{"compound": "AlRu", "space_group": "#156", "system": "lattice fixed to that of AgAl", "method": "PBEsol", "calculated band gap [eV]": 0.00, "observed": "unstrained AlRu (Pm-3m): band gap 0 eV (metallic, no gap)"}